compound  space group  case  functional  volume [Å³/atom]  observed
SnAg2Sc  Pnma, orthorhombic  -  r2SCAN  21.0  -
HfZrTi2Ir2  Pmma  2 + 2 superlattice  PBEsol  16.9  -
stannite Cu2HgSnSe4  I-42m  +2% biaxial strain in the (001) plane  r2SCAN  25.0  unstrained Cu2HgSnSe4 (I-42m): volume 24.25 Å³/atom (diffraction)
MnSmB4  Pbam, orthorhombic  -  r2SCAN  10.2  volume 10.02 Å³/atom (diffraction)
PdSm4O7  P-1, triclinic  -  r2SCAN  14.4  -
As4SOSe4  Cm, monoclinic  -  r2SCAN+D3(BJ)  23.1  -
AlV2  Cmcm, orthorhombic  +3% biaxial strain in the (010) plane  PET-MAD-S 1.6 (machine-learned potential)  14.1  -
K2Po (dipotassium polonide)  Fm-3m, cubic  -  r2SCAN+rVV10  47.6  -
BiCoTa3  P21/m, monoclinic  -  PET-OMat-S (machine-learned potential)  18.8  -
CuPd6Co  C2/m, monoclinic  -  r2SCAN  14.2  -
AlGaIn2N4  Amm2, orthorhombic  -1% uniaxial strain along [100]  GFN1-xTB (tight binding)  14.6  -
Rh5W3  Amm2, orthorhombic  -  r2SCAN  14.3  -
NiPd2Co4  R3m, rhombohedral  -  EAM (force field)  12.4  -
CaTi2O4-type magnesium aluminium oxide  -  -  rigid-ion Morse (force field)  8.5  MgAl2O4 (Fd-3m): volume 9.45 Å³/atom (diffraction)
tetragonal bismuth cobaltate  -  -  r2SCAN+U  13.2  -
B6As5Sb  Cm  -1% biaxial strain in the (001) plane  PBEsol  14.1  -
ZnCuIrSr  R3m, rhombohedral  -  PET-OMAD-S (machine-learned potential)  20.7  -
GaIn5AsPSb4  Cm, monoclinic  +1% uniaxial strain along [100]  r2SCAN  31.4  -
Hg2CdS2Se  R3m, rhombohedral  -2.25% biaxial strain in the (0001) plane  PET-OMAD-S (machine-learned potential)  25.6  -
Ba3La2Sb4  P-1  -  r2SCAN  38.2  -
KCo4P3O12  Pnnm, orthorhombic  -  r2SCAN+U  12.3  -
Si2CGe  Pmm2, orthorhombic  -1.5% uniaxial strain along [010]  PBEsol  15.3  -
CoSn2 (cobalt distannide)  I4/mcm, tetragonal  -  SevenNet-0 (machine-learned potential)  18.6  volume 18.42 Å³/atom (diffraction)
C19H16N2OS  P1  -  r2SCAN+rVV10  9.6  volume 9.97 Å³/atom (100 K, diffraction)
CaSnC2O6  P21, monoclinic  -  r2SCAN  12.6  -
PaMg2Cs3S6  C2/m, monoclinic  -  r2SCAN+rVV10  26.7  -
MoTaCa2O6  P21/c, monoclinic  -  r2SCAN+U  12.3  -
VW3Te8  P-6m2, hexagonal  -  rev-vdW-DF2  25.8  -
Cu3Rh  I4/mmm, tetragonal  -  SevenNet-0 (machine-learned potential)  12.6  -
TbCsS2  P63/mmc, hexagonal  -  SevenNet-l3i5 (machine-learned potential)  29.7  -
PuKCs2Br6  Fm-3m, cubic  -  r2SCAN+rVV10  40.9  -
MnZn4Se4S  Imm2, orthorhombic  -  r2SCAN  22.5  -